Computed values

| compound | symmetry | system | theory | remark | result | experiment |
|---|---|---|---|---|---|---|
| C3H15Cl3MnNO3P | P21 | - | r2SCAN+rVV10 | - | Pugh's ratio B/G 1.88; longitudinal wave velocity 4.39 km/s; S-wave velocity VS 2.45 km/s; vm 2.72 km/s; θD 374 K; κ_min 1.1 W/m-K | - |
| GdNiGe | Pnma | - | r2SCAN | - | stiffness matrix element C44 74.3 GPa; stiffness matrix element C55 61.9 GPa; stiffness matrix element C66 57.7 GPa | - |
| Na2Sr2USe6 | C2/m | - | r2SCAN+rVV10 | - | energy above the convex hull 90 meV atom⁻¹; cohesion energy 4.19 eV/atom; D_calc 4.84 g/cm3; ΔEf with SOC -1.635 eV/atom | - |
| Y4AlSiO8N | P21/c | - | HSE06 | - | calculated band gap Eg 5.2 eV | band gap = 4.56 eV (powder, 295 K, diffuse reflectance) |
| NS | P21/c | at 3 gigapascals | rev-vdW-DF2 | doubtful: a label or description may not fit the structure that was computed | frequency of the lowest Γ-point optical mode (negative values denote imaginary frequencies) 113.0 1/cm | - |
| Nb2O2(SO4)3 | Pna21 | F substitutional on O, 4a site at (0.12, 0.65, 0.23) | r2SCAN with HSE06 band edges | - | ZPL (h⁺ capture at q = 0) 3.44 eV; reorganisation energy λ for hole capture by a centre of charge 0 1.04 eV; avg. phonon energy (h⁺ capture at q = 0) 109 meV; lower-bound Huang-Rhys factor for capture of a hole by the defect with charge 0 9.5; vertical emission energy for radiative hole capture by the 0 state 2.40 eV | - |
| LiNp2F8 | C2/m | 237Np Mössbauer spectrum | r2SCAN | - | isomer shift at Np nuclei (NpAl2 standard) 15 mm/s | - |
| CsRb2SrCl5 | Immm | - | r2SCAN+rVV10 | - | electron DOS mass mde 0.47 mₑ; NC (300 K) 8.1e+18 per cm³; energy difference between the first and second conduction bands 1.22 eV; hole eff. mass 2.7 mₑ; hole DOS effective mass 11 mₑ; effective density of states at the valence band edge at room temperature 9.1e+20 per cm³ | - |